Computed values

Experiment gives InSe (γ (InSe-I)) a band gap of 1.27 eV (298 K). We ran WC on rocksalt InSe in Fm3̄m, no. 225 and found that its calculated Eg is 0.00 eV.

When Zn₂SiSe₄ in I4̄, no. 82 is calculated with r2SCAN+rVV10, with polar phonons by Feynman's polaron, the electron large-polaron effective mass is 0.203 m₀.

When Mg₆Pd in I4/mmm, no. 139 is calculated with DFT-r2SCAN, the cell volume per atom is 20.6 Å^3/atom.

When zincblende GaSb (at 6 GPa) is calculated with DFT-PBEsol, the cell volume per atom is 26.0 Å^3/atom.

When a sheet of Sc2SeTe2 (two layers, parallel, Te over Te) is calculated with PET-MAD-S 1.6+D3(BJ) (machine-learned potential), the bilayer binding energy is 0.332 J/m2.

When Ni3V2O8 (Cmce) is measured, the band gap is 2.35 eV (Kagome staircase, commensurate antiferromagnetic state, single crystal, 1.6 K, optical absorption). We ran r2SCAN+rVV10 on Ni₃V₂O₈ in Cmce, no. 64 and found that its calculated direct band gap is 2.08 eV.

When K3Cu3Sb2 in R-3m is calculated with r2SCAN+rVV10, the calculated Kane energy at the minimum direct band gap is 2.67 eV.

Measurements on unstrained GaAs (F-43m) find a thermal conductivity of 0.46 W/(cm K) (300 K). We ran DFT-PBEsol on zincblende GaAs in F4̄3m, no. 216 (+2.25% shear, axes [110] and [001]) and found that its lowest optical-branch frequency at the BZ center (negative for an imaginary mode) is 264.6 cm-1, its Tr(κL)/3 at 300 K is 35.81 W m-1 K-1 and its κl,avg (300 K, no isotope scattering) is 36.54 W m-1 K-1.

We ran DFT-r2SCAN on Fe2SbO6 in P42nm and found that its largest atom-resolved magnetic moment is 3.83 μB, its saturation magnetization is 0.00 T and its energy of the lowest non-ferromagnetic order relative to the ferromagnetic state is -32 meV per magnetic atom.

When Li5GaO4 in P-42m is calculated with r2SCANh, the total magnetic moment per atom is 0.00 μ_B/atom.

When Pb₂HgO₂Cl₂ in C2/m, no. 12 is calculated with DFT-HSE06, the calculated Eg is 3.19 eV.

When LiH₂PO₄ in Pna2₁, no. 33 is calculated with r2SCAN+rVV10, the total magnetic moment per atom is 0.00 μ_B/atom.

We ran DFT-PBEsol on TiTaAg₂ in P6̄m2, no. 187 and found that its lowest optical-branch frequency at the BZ center (negative for an imaginary mode) is 61.40 cm-1.

When 4H hexagonal Ag (at 5 GPa) is calculated with SCC-DFTB (tight binding), the average DOS within approximately ±0.2 eV of the Fermi level is 0.335 states/eV per atom and the average vF is 11.45 10⁵ m/s.

When BaLaCuO4 in I4mm is calculated with DFT-PBEsol, the formation energy from the elements is -2.26 eV/atom.

When SrSi in Cmcm, no. 63 is calculated with DFT (LDA), the calculated Eg is 0.00 eV.

When PtGeS in Pca2₁, no. 29 is calculated with r2SCAN with independent particles and HSE06's gap, the theoretical maximum solar cell efficiency for a film 50 nm thick is 12.3 %.

When KY₂CuTe₄ in Cmcm, no. 63 is calculated with DFT-r2SCAN, the cell volume per atom is 31.5 Å^3/atom.

We ran PET-MAD-S 1.6 (machine-learned potential) on AlWRuC in P-6m2 and found that its GH is 104.0 GPa, its Young's modulus E in the Hill approximation is 273.1 GPa, its elastic stiffness constant C11 is 394.5 GPa, its elastic stiffness constant C12 is 108.1 GPa, its elastic stiffness constant C13 is 183.3 GPa and its elastic stiffness constant C33 is 487.3 GPa.

We ran rev-vdW-DF2 on CdCl2-type CdBr₂ in R3̄m, no. 166 ((0001) in-plane biaxial strain of +2.4%) and found that its perpendicular strain ε⊥ along the (0001) normal is -2.054 %.

When TiRuAs in Pnma, no. 62 is calculated with PET-MAD, harmonic (on a structure that the potential relaxed and DFT didn't), the minimum optical mode frequency at Γ from a machine-learning force field (MLFF, imaginary modes negative) is 83 cm-1, the highest Γ-point phonon frequency without LO-TO splitting (machine-learning potential) is 286 cm-1, the lowest cell-doubling zone-boundary phonon frequency (MLIP, imaginary modes shown as negative) is 56 cm-1, the wavenumber of the largest imaginary mode from a machine-learned force field (written as negative, 0 if absent) is 0 cm-1, the phonon ω_max (MLIP) is 292 cm-1 and the average vibrational frequency calculated with a machine-learned force field is 184 cm-1.

When TiBeB in Imma is calculated with r2SCAN+rVV10, the total magnetic moment per atom is 0.00 μ_B/atom.

As measured, unstrained ZnSe (zincblende, F-43m) has an electron mass of 0.14 m_e. We ran DFT-PBEsol on sphalerite ZnSe ((001) in-plane biaxial strain of +2.25%) and found that its effective mass of electrons is 0.09 m₀.

We ran PET-OMAD-S (machine-learned potential) on CaHfCd2Sn4 in P4/mmm (remark: without LO-TO splitting) and found that its highest phonon wavenumber at q = 0 (without LO–TO splitting) is 194 cm-1.

We ran r2SCAN+rVV10 on Cs2ZnTiSe4 in C222 and found that its density is 4.84 g cm⁻³ and its cohesive energy is 3.64 eV/atom.

We ran r2SCAN+rVV10 on TcO₃F in P2₁/c, no. 14 and found that its formation energy from the elements is -1.59 eV/atom.

When ZrRuGe in P4/nmm, no. 129 is calculated with DFT-r2SCAN, the cell volume per atom is 17.7 Å^3/atom.

When dolomite CaMgC₂O₆ in R3̄, no. 148 is calculated with DFT-r2SCAN, the effective mass of electrons is 1.94 m₀.

When Cs₂Cd₃Se₄ in Ibam, no. 72 is calculated with r2SCAN+rVV10, the total magnetic moment per atom is 0.00 μ_B/atom.

When Na3Li2Co3N3 in P-62m is calculated with DFT-r2SCAN, the K0 is 63 GPa.

When YMn₂GeSi in I4mm, no. 107 is calculated with DFT-r2SCAN, the K0 is 91 GPa.

When TiSiRu2 in P4/mmm is calculated with revPBE, the average DOS within approximately ±0.4 eV of the Fermi level is 0.102 states/eV per atom.